When PbI2 (P-3m1) is measured, the band gap is 2.55 eV (a direct gap, at about 4 K, from the exciton series). When 6R-PbI2 (R-3m) is calculated with HSE06, the calculated bandgap energy is 2.95 eV.